First-principles data

Task: estimate the PET-OMAD-S (machine-learned potential) result for WZ AlAs.
Answer: mean linear thermal expansion coefficient at 300 K 2.561 10⁻⁶/K, mean Grüneisen parameter at 300 K 0.330, heat capacity at constant pressure at 300 K 44.36 J/(mol K) and entropy at 298.15 K 57.00 J/(mol K)
In experiments on AlAs (F-43m), the Grüneisen parameter is 0.66 (high-temperature value, thermal expansion) and the heat capacity is 45.8 J/(mol K) (300 K). In experiments on AlAs (cubic, F-43m), the standard entropy is 60.2 J/(mol K) (298 K). In experiments on AlAs (sphalerite, F-43m), the linear thermal expansion coefficient is 5.2 10⁻⁶/K (300 to 1100 K, mean, from lattice parameter data).

Task: estimate the PBEsol+DMFT result for Al$_{3}$Co$_{4}$Ag in P3m1.
Answer: electronic heat capacity coefficient γ 77.224 mJ/(mol K²)

Q: What does r²SCAN give for Ca2Zn2Ga in C2/m?
A: The energy above hull is 23 meV/atom, the cohesive energy is 2.38 eV/atom, the states at Fermi level is 0.53 per eV per atom, the unenhanced Sommerfeld coefficient is 6.20 mJ/(mol K²) and the density is 4.07 g/cm³.

Q: What does PBEsol+DMFT give for Co$_{4}$Cu$_{5}$ in I4/mmm (at the lattice parameters of Co$_{4}$Pt$_{5}$)?
A: The electronic heat capacity coefficient γ is 181.44 mJ/(mol K²).

Q: What does r2SCAN+DMFT at 600 K with a fixed double counting give for Y$_{12}$Fe$_{2}$Ni$_{2}$CuPb in Immm (double counting: fixed, bands: r2scan, kelvin: 600)?
A: The magnetic ions' share of the states at the poorer edge of the gap by DMFT, taken as 0 if there is no gap or a wide band sets it is 0.00 % and the electronic heat capacity coefficient by DMFT is 27 mJ/(mol K²).

Q: What does r2SCAN+rVV10 give for Ti$_{2}$AsSe$_{2}$ in R$\bar{3}$m?
A: The energy above hull is 29 meV/atom, the cohesive energy is 4.85 eV/atom, the states at Fermi level is 0.50 per eV per atom, the unenhanced Sommerfeld coefficient is 5.85 mJ/(mol K²) and the density is 5.43 g/cm³.

Q: What does PBEsol+DMFT give for Ti$_{2}$Co$_{3}$Cu$_{3}$ in Fmmm?
A: The electronic heat capacity coefficient γ is 6.120 mJ/(mol K²).

Task: estimate the r²SCAN result for Y$_{4}$Ru$_{3}$Ag in P4/mmm.
Answer: energy above hull 15 meV/atom, cohesive energy 5.13 eV/atom, states at Fermi level 0.41 per eV per atom, unenhanced Sommerfeld coefficient 7.76 mJ/(mol K²) and density 7.79 g/cm³

Task: estimate the r2SCAN, harmonic, at constant volume result for CaNi$_{31}$ in I4/mmm.
Answer: harmonic heat capacity at 298 K by r2SCAN 736 J/(mol K)

Task: estimate the r2SCAN+rVV10 result for amorphous Hf58Sr42 oxynitride with 35% N (remark: a learned potential made the glass).
Answer: vibrational entropy at 300 K 2.87 k_B per atom and zero-point energy 59.1 meV/atom

Task: estimate the r²SCAN result for MgNi$_{3}$In$_{2}$ in Cmmm.
Answer: energy above hull 55 meV/atom, cohesive energy 3.56 eV/atom, states at Fermi level 0.51 per eV per atom, unenhanced Sommerfeld coefficient 7.14 mJ/(mol K²) and density 8.12 g/cm³

Q: What does PET-OMAD-S (machine-learned potential) give for anti-CdI2-type Ti$_{2}$O in P$\bar{3}$m1?
A: The lowest optical phonon at the zone centre (negative if imaginary) is 180.4 cm⁻¹, the mean linear thermal expansion coefficient at 300 K is 8.772 10⁻⁶/K, the thermal expansion coefficient across the c axis at 300 K is 8.981 10⁻⁶/K, the thermal expansion coefficient along the c axis at 300 K is 8.353 10⁻⁶/K, the mean Grüneisen parameter at 300 K is 1.653 and the heat capacity at constant pressure at 300 K is 62.04 J/(mol K).

Task: estimate the r²SCAN result for Nb$_{3}$Mo$_{2}$Ir in Cmmm.
Answer: energy above hull 11 meV/atom, cohesive energy 6.59 eV/atom, states at Fermi level 0.43 per eV per atom, unenhanced Sommerfeld coefficient 6.00 mJ/(mol K²), density 11.14 g/cm³ and formation energy with spin-orbit coupling -0.317 eV/atom

Task: estimate the PBEsol+DMFT result for a (110) film of ZrTiCu (about 9 Å thick).
Answer: electronic heat capacity coefficient γ 14.883 mJ/(mol K²)

Task: estimate the r²SCAN result for Sc2CuAg in P4/mmm.
Answer: energy above hull 1 meV/atom, cohesive energy 3.97 eV/atom, states at Fermi level 0.65 per eV per atom, unenhanced Sommerfeld coefficient 6.16 mJ/(mol K²) and density 5.89 g/cm³

Task: estimate the r²SCAN result for Cu$_{4}$Se$_{3}$ in Fd$\bar{3}$m.
Answer: energy above hull 84 meV/atom, cohesive energy 3.42 eV/atom, states at Fermi level 0.21 per eV per atom, unenhanced Sommerfeld coefficient 3.43 mJ/(mol K²) and density 6.21 g/cm³

Q: What does r²SCAN give for YNiSi2 in R-3m?
A: The energy above hull is 69 meV/atom, the cohesive energy is 5.33 eV/atom, the states at Fermi level is 0.30 per eV per atom, the unenhanced Sommerfeld coefficient is 2.84 mJ/(mol K²) and the density is 5.15 g/cm³.

Q: What does r2SCAN, quasi-harmonic to first order, at constant pressure, with the electrons' part, if any give for antiperovskite Sc$_{3}$PbB?
A: The heat capacity at constant pressure at 300 K by r2SCAN is 111.0 J/(mol K).

Q: What does r2SCAN, harmonic give for takedaite (Ca$_{3}$(BO$_{3}$)$_{2}$)?
A: The ratio of the lowest phonon gap's upper edge to its lower (1 if there is no gap) by r2SCAN is 1.3, the zero-point energy by r2SCAN is 89.4 meV per atom and the vibrational entropy at 298 K by r2SCAN is 186 J/(mol K).
In experiments on it, the standard entropy is 183.7 J/(mol K) (298 K).

Task: estimate the r²SCAN result for La5MgGa4 in P4/mmm.
Answer: energy above hull 74 meV/atom, cohesive energy 3.79 eV/atom, states at Fermi level 0.66 per eV per atom, unenhanced Sommerfeld coefficient 15.5 mJ/(mol K²) and density 5.97 g/cm³

Q: What does r²SCAN give for Co-substituted PdAl (1 of 12 Pd sites)?
A: The volume change on forming from the elements is -6.55 %, the heat of formation is -0.874 eV/atom and the energy above competing phases is 0.027 eV/atom.

Q: What does r2SCAN+rVV10 give for Y$_{8}$Si$_{3}$PTe$_{4}$ in R$\bar{3}$m?
A: The energy above hull is 2 meV/atom, the cohesive energy is 5.38 eV/atom, the states at Fermi level is 0.18 per eV per atom, the unenhanced Sommerfeld coefficient is 6.6 mJ/(mol K²), the density is 5.16 g/cm³ and the formation energy with spin-orbit coupling is -1.449 eV/atom.

Task: estimate the r2SCAN, quasi-harmonic to first order, at constant pressure, with the electrons' part, if any result for Sc4Ir2Pd in I4/mmm.
Answer: heat capacity at constant pressure at 300 K by r2SCAN 170.1 J/(mol K)

Task: estimate the PBEsol+DMFT result for Ti$_{2}$Co$_{5}$NiAl$_{4}$ in I4/mmm.
Answer: electronic heat capacity coefficient γ 30.78 mJ/(mol K²)

Q: What does r²SCAN give for La12Ni5Al in Immm?
A: The energy above hull is 8 meV/atom, the cohesive energy is 4.34 eV/atom, the states at Fermi level is 0.88 per eV per atom, the unenhanced Sommerfeld coefficient is 37.6 mJ/(mol K²) and the density is 6.41 g/cm³.

Q: What does GGA-PBEsol give for SbTe3 in P4/mmm?
A: The lowest optical phonon at the zone centre (negative if imaginary) is 44.94 cm⁻¹, the mean linear thermal expansion coefficient at 300 K is 17.11 10⁻⁶/K, the mean Grüneisen parameter at 300 K is 2.231, the heat capacity at constant pressure at 300 K is 103.36 J/(mol K) and the entropy at 298.15 K is 201.96 J/(mol K).

Q: What does r2SCAN+rVV10 give for K$_{2}$LiPa$_{3}$S$_{8}$ in Cm?
A: The energy above hull is 86 meV/atom, the cohesive energy is 5.23 eV/atom, the states at Fermi level is 0.26 per eV per atom, the unenhanced Sommerfeld coefficient is 8.4 mJ/(mol K²), the density is 4.18 g/cm³ and the formation energy with spin-orbit coupling is -1.765 eV/atom.

Q: What does r²SCAN give for BaCu$_{9}$Si$_{4}$ in I4/mcm?
A: The energy above hull is 0.0 meV/atom, the cohesive energy is 4.20 eV/atom, the states at Fermi level is 0.16 per eV per atom, the unenhanced Sommerfeld coefficient is 5.3 mJ/(mol K²) and the density is 7.05 g/cm³.

Task: estimate the r²SCAN result for CaIrIn3Ga in Pmma.
Answer: energy above hull 49 meV/atom, cohesive energy 3.67 eV/atom, states at Fermi level 0.19 per eV per atom, unenhanced Sommerfeld coefficient 2.76 mJ/(mol K²), density 8.08 g/cm³ and formation energy with spin-orbit coupling -0.456 eV/atom

Q: What does r²SCAN give for Ca$_{2}$LaCu$_{4}$Ga$_{2}$ in C2/m?
A: The energy above hull is 29 meV/atom, the cohesive energy is 3.58 eV/atom, the states at Fermi level is 0.52 per eV per atom, the unenhanced Sommerfeld coefficient is 11.07 mJ/(mol K²) and the density is 5.63 g/cm³.

Q: What does r²SCAN give for ZnNbF$_{6}$ in P312?
A: The isochoric heat capacity (50 K) is 36.8 J/(mol K), the isochoric heat capacity (100 K) is 88.0 J/(mol K), the isochoric heat capacity (200 K) is 144.8 J/(mol K), the isochoric heat capacity (298 K) is 169.6 J/(mol K), the isochoric heat capacity (600 K) is 190.4 J/(mol K) and the isochoric heat capacity (1000 K) is 196.0 J/(mol K).

Q: What does r2SCAN+rVV10 give for Ag$_{3}$CdCl$_{8}$ in C2/m?
A: The energy above hull is 18 meV/atom, the cohesive energy is 2.55 eV/atom, the states at Fermi level is 0.35 per eV per atom, the unenhanced Sommerfeld coefficient is 10.0 mJ/(mol K²) and the density is 4.16 g/cm³.